| Compound | Space group | experiment | Method | Longitudinal speed of sound [km/s] | Transverse speed of sound [km/s] | Debye temperature [K] |
|---|---|---|---|---|---|---|
| LuCoC2 | Amm2, #38 | Debye temperature = 444 K (orthorhombic CeNiC2-type, calorimetric, low temperature specific heat) | revPBE+D3 | 5.87 | 3.39 | 497 |